double hexagonal close-packed La: calculated and measured properties

### Band gap
| source | value | notes |
|---|---|---|
| RPBE | 0.00 eV | calculated |
| r²SCAN | 0.00 eV | calculated |
| r2SCAN+rVV10 | 0.00 eV | calculated |
| vdW-DF | 0.00 eV | calculated |
| PBEsol | 0.00 eV | calculated |
| revTPSS | 0.00 eV | calculated |
| revPBE | 0.00 eV | calculated |
| PBE | 0.00 eV | calculated |
| AM05 | 0.00 eV | calculated |
| LDA+SOC | 0.00 eV | calculated |
| experiment | 0 eV | a metal, no gap |

### Shear modulus
| source | value | notes |
|---|---|---|
| revTPSS | 17 GPa | calculated |
| optB88-vdW | 16.6 GPa | calculated |
| PBE | 15.6 GPa | calculated |
| LDA | 20.4 GPa | calculated |
| SCAN | 11.7 GPa | calculated |
| PBE0 | 15 GPa | calculated |
| MS2 | 15.9 GPa | calculated |
| HSE06 | 14.5 GPa | calculated |
| rVV10 | 15.9 GPa | calculated |
| PBEsol | 18.75 GPa | calculated |
| r2SCAN+rVV10 | 13 GPa | calculated |
| HSE06+D3 | 17.2 GPa | calculated |
| r²SCAN | 12.1 GPa | calculated |
| vdW-DF3-opt2 | 17.8 GPa | calculated |
| experiment | 15 GPa | α, hexagonal |
| experiment | 14.9 GPa | dhcp |
| experiment | 14.3 GPa | α, dhcp |
| experiment | 15.2 GPa | polycrystal, 298 K |

### Lattice constant c
| source | value | notes |
|---|---|---|
| LDA | 11.51 Å | calculated |
| RPBE | 12.31 Å | calculated |
| B3LYP | 12.49 Å | calculated |
| PBEsol | 11.72 Å | calculated |
| vdW-DF3-opt2 | 11.81 Å | calculated |
| MS2 | 11.89 Å | calculated |
| PBE | 12.08 Å | calculated |
| PBE+D3 | 11.76 Å | calculated |
| HSE06 | 12.27 Å | calculated |
| revTPSS | 11.87 Å | calculated |
| r²SCAN | 12.04 Å | calculated |
| PBE0 | 12.31 Å | calculated |
| r2SCAN+D3 | 11.88 Å | calculated |
| HSE06+D3 | 11.64 Å | calculated |
| experiment | 12.159 Å | double hcp, 298 K |
| experiment | 12.131 Å | hexagonal, ABAC stacking, 293 K |
| experiment | 12.171 Å | α, hexagonal |

### Grüneisen parameter at 300 K
| source | value | notes |
|---|---|---|
| PBEsol | 0.226 | calculated |
| experiment | 1 | approximate |
| experiment | 0.7 | - |

### Bulk modulus
| source | value | notes |
|---|---|---|
| PBE | 25 GPa | calculated |
| BLYP | 25.2 GPa | calculated |
| RPBE | 23.4 GPa | calculated |
| LDA | 30.1 GPa | calculated |
| BEEF-vdW | 25.5 GPa | calculated |
| vdW-DF2 | 26.9 GPa | calculated |
| r²SCAN | 23 GPa | calculated |
| HSE06 | 24.9 GPa | calculated |
| PBEsol | 27.2 GPa | calculated |
| PBE0 | 25.4 GPa | calculated |
| r2SCAN+rVV10 | 23 GPa | calculated |
| rVV10 | 28 GPa | calculated |
| SCAN | 23.2 GPa | calculated |
| rev-vdW-DF2 | 27 GPa | calculated |
| experiment | 24.3 GPa | 300 K |
| experiment | 28 GPa | hexagonal |
| experiment | 24.8 GPa | - |
| experiment | 26.8 GPa | - |

### Lattice constant a
| source | value | notes |
|---|---|---|
| rVV10 | 3.791 Å | calculated |
| LAK | 3.917 Å | calculated |
| r2SCAN+rVV10 | 3.739 Å | calculated |
| optB88-vdW | 3.727 Å | calculated |
| PBE | 3.767 Å | calculated |
| revPBE | 3.813 Å | calculated |
| RPBE | 3.832 Å | calculated |
| PBE0 | 3.83 Å | calculated |
| vdW-DF-cx | 3.659 Å | calculated |
| r²SCAN | 3.781 Å | calculated |
| HSE06 | 3.814 Å | calculated |
| PBEsol | 3.658 Å | calculated |
| LDA | 3.595 Å | calculated |
| optB86b-vdW | 3.692 Å | calculated |
| experiment | 3.762 Å | α, close-packed hexagonal, 298 K |
| experiment | 3.754 Å | α hcp, 298 K |

### Heat capacity at 300 K
| source | value | notes |
|---|---|---|
| PBEsol | 25.84 J/(K mol La) | calculated |
| experiment | 26 J/(mol K) | heat capacity, hcp, 298 K |
| experiment | 27.1 J/(mol K) | heat capacity, double hexagonal close packed |

### Cohesive energy
| source | value | notes |
|---|---|---|
| r2SCAN+rVV10 | 4.23 eV/atom | calculated |
| r²SCAN | 3.93 eV/atom | calculated |
| PBE | 4.23 eV/atom | calculated |
| experiment | 4.47 eV per atom | 0 K |

### Entropy at 300 K
| source | value | notes |
|---|---|---|
| PBEsol | 57.99 J/(K mol La) | calculated |
| experiment | 56.9 J/(mol K) | standard entropy, 298.15 K, evaluated compilation |

### Transverse speed of sound
| source | value | notes |
|---|---|---|
| r²SCAN | 1.494 km/s | calculated |
| PBEsol | 1.672 km/s | calculated |
| experiment | 1.51 km/s | - |
| experiment | 1540 m/s, or 1.54 km/s | α |
| experiment | 1.486 km/s | 293 K |